Within AM05, Ni₃Pu (space group Pm-3m, cubic) is found to have a cell volume per atom of 13.4 A^3/atom. In experiments on Ni3Pu (R-3m), the volume is 14.64 Å³/atom (diffraction). Ga2InNSb2 (space group Imm2) was studied in mBEEF, where its cell volume per atom equals 23.5 A^3/atom. BiY₄Sb₃ (space group Cmmm, orthorhombic) was studied in DFT (r2SCAN), where its cell volume per atom equals 30.4 A^3/atom. SnGe3 (space group P-4m2) (+0.5% biaxial strain in the (001) plane) was studied in PET-OMAD-S (machine-learned potential), where its cell volume per atom equals 25.8 A^3/atom. Within DFT (r2SCAN), Sc3SnCN (space group P-3m1) is found to have a cell volume per atom of 15.8 A^3/atom. Pt₂MgGe (space group Cmcm, orthorhombic) was studied in r2SCAN+rVV10, where its cell volume per atom equals 15.9 A^3/atom. CeTl₃F₆ (space group P2₁/c, monoclinic) was studied in r2SCAN+U, where its cell volume per atom equals 21.4 A^3/atom. Within hybrid DFT (HSE06), Cs2MnF5 (space group P4/mmm) is found to have a cell volume per atom of 22.4 A^3/atom. Within DFT (r2SCAN), Hf4Cr3C2N5 (space group R3m) is found to have a cell volume per atom of 10.7 A^3/atom. Within DFT (r2SCAN), Sn₂Ni₃As₂ (space group R-3m, rhombohedral) is found to have a cell volume per atom of 16.4 A^3/atom. Within DFT (r2SCAN), AuMo₂ (space group I4/mmm, tetragonal) is found to have a cell volume per atom of 16.1 A^3/atom. AuY₅Sb₂ (space group Pnma, orthorhombic) was studied in r2SCAN+rVV10, where its cell volume per atom equals 27.4 A^3/atom.